Crystal & Symmetry & System & Theory & Volume [Å³/atom] & measured \\
\hline
WBe2B2 & I4/mmm & - & r²SCAN & 8.2 & - \\
cubic Si$_{3}$C$_{5}$ & P$\bar{4}$3m & - & PET-OMAD-S (machine-learned potential) & 9.1 & - \\
graphite (C) & P6$_{3}$/mmc & +1.5% equibiaxial strain in (0001) & LDA & 8.9 & unstrained C (P63/mmc): volume 8.82 Å³/atom (diffraction) \\
hexagonal BaCaZn$_{2}$Si$_{2}$ & P$\bar{6}$m2 & - & r²SCAN & 23.9 & - \\
hexagonal ScNiAs & P$\bar{6}$2m & - & r²SCAN & 15.2 & - \\
cubic CoAgAl$_{2}$ & Fm$\bar{3}$m & - & PBE & 14.0 & - \\
sinoite (Si$_{2}$N$_{2}$O) & - & at a pressure of 6 GPa & AM05 & 11.2 & Si2N2O (Cmc21) at ambient pressure: volume 11.82 Å³/atom (diffraction) \\
fcc La & - & - & AM05 & 35.1 & volume 37.03 Å³/atom (diffraction) \\
NbSBr3 & P63/m & - & r²SCAN+D4 & 36.4 & - \\
trigonal RuAgCu$_{2}$ & P3m1 & - & PET-OMAD-S (machine-learned potential) & 13.3 & - \\
MgO & - & at a pressure of 4.5 GPa & r²SCAN+D4 & 8.9 & MgO (Fm-3m) at ambient pressure: volume 9.34 Å³/atom (diffraction) \\
tetragonal Al$_{2}$PSb & P$\bar{4}$m2 & uniaxially strained by -1.2% along [110] & PET-OMat-S+D3(BJ) (machine-learned potential) & 24.3 & - \\
monoclinic NiMn(PO$_{4}$)$_{2}$ & C2/m & - & r²SCAN & 10.2 & - \\
orthorhombic RbAgBi$_{2}$Se$_{4}$ & Cmc2$_{1}$ & - & r²SCAN+rVV10 & 29.5 & - \\
rock-salt SrSe & Fm$\bar{3}$m & - & r²SCAN & 30.9 & volume 30.23 Å³/atom (diffraction) \\
tetragonal MoCu & P4/mmm & - & r²SCAN & 13.5 & - \\
antifluorite Mg$_{2}$Sn & - & - & PBEsol & 25.6 & volume 25.80 Å³/atom (diffraction) \\
tetragonal MgPt$_{2}$Hg & P4/mmm & - & r²SCAN & 16.4 & - \\
triclinic MnO(OH)$_{2}$ & P1 & - & r²SCAN+U & 8.4 & - \\
orthorhombic K$_{2}$LiScBi$_{2}$ & Ibam & - & PBE & 34.8 & - \\
tetragonal FeRhPtCu & P4mm & - & r²SCAN & 13.4 & - \\
InSiSe3 & R-3 & - & r²SCAN+rVV10 & 25.0 & - \\
rhombohedral Th$_{2}$CTe$_{2}$ & R$\bar{3}$m & - & HSE06+D3 & 26.8 & - \\
hexagonal Zr$_{2}$CdN & P6$_{3}$/mmc & - & r²SCAN & 17.6 & - \\